1T'-MoTe2(001)/zircon-type YVO4(100) stack / r2SCAN+rVV10 with HSE06 band edges (remark: this method failed a lab check: a barrier's change between two metals on one substrate) / Schottky barrier Φ_n: 0.877 eV / Schottky barrier Φ_p: 3.58 eV
epsilon-Fe2N-type V2C / GGA-PBEsol / atomic volume: 10.6 Å³ per atom [expt.: V2C (Pbcn): volume 10.99 Å³/atom (diffraction)]
ordered Bi2Se0.5S2.5 (R-3m) / HSE06 with spin-orbit coupling / E_g,dir − E_g (HSE06+SOC): 0.00 eV / decrease in the HSE06 bandgap on including SOC: 0.65 eV
PdSr2Ba (Cmcm) / r2SCAN+rVV10 / second-order elastic constant C11: 40.0 GPa / second-order elastic constant C12: 12.2 GPa / second-order elastic constant C13: 14.9 GPa / second-order elastic constant C22: 27.1 GPa / second-order elastic constant C23: 8.3 GPa / second-order elastic constant C33: 24.9 GPa
W2IrNi (Pmmm) / GGA-PBEsol / atomic volume: 13.9 Å³ per atom
RbTlS4 (P1) / r2SCAN+rVV10 / average partial charge on rubidium by Bader partitioning: 0.83 e / average partial charge on thallium by Bader partitioning: 0.58 e / average partial charge on sulfur by Bader partitioning: -0.35 e
InCu4Y2Ge3 (P-4m2) / r²SCAN / shear modulus μ: 49.3 GPa / Young's modulus (Y): 128 GPa / Poisson's ratio: 0.29 / crystal density: 7.28 g/cm³ / B: 103 GPa / universal elastic anisotropy index: 0.29
Pt2TiScCa (I-4m2) / r²SCAN / atomic volume: 21.2 Å³ per atom
ScSe2 (C2/m), holes in the valence band / r2SCAN with spin–orbit coupling (remark: The undoped crystal's own electrons and holes change the coefficient by 10 μV/K or more up to 10¹⁹ per cm³ at 600 K and up to 10¹⁹ at 900 K, and the second set's often at heavier doping and lower temperature too. Those values hang on the gap, and on giving electrons and holes the same relaxation time. r2SCAN usually makes a gap too narrow. HSE06 gives these bands a gap of 0.87 eV) / highest power factor normalised by the relaxation time at 600 K with a Seebeck coefficient of magnitude no less than 100 microvolts per K: 17 ×10¹⁰ W/(m K² s)
CoPtNi2 (P4/mmm) / EAM (force field) / lowest q = 0 optical phonon frequency ν_opt (minus sign if imaginary): 150.6 cm⁻¹
alpha-Si3N4 (P31c) / r²SCAN / electron DOS mass m_de: 1.3 m_e / N_c at 300 K: 3.8e+19 per cm³ / energy separation to the next conduction band: 0.00 eV / hole mass: 1.5 m_e / hole density-of-states effective mass: 6.2 m_e / N_v at 300 K: 3.9e+20 per cm³
MnZn2CuS4 (I-42m) / r2SCAN with spin–orbit coupling / spin magnetization: 0.30 T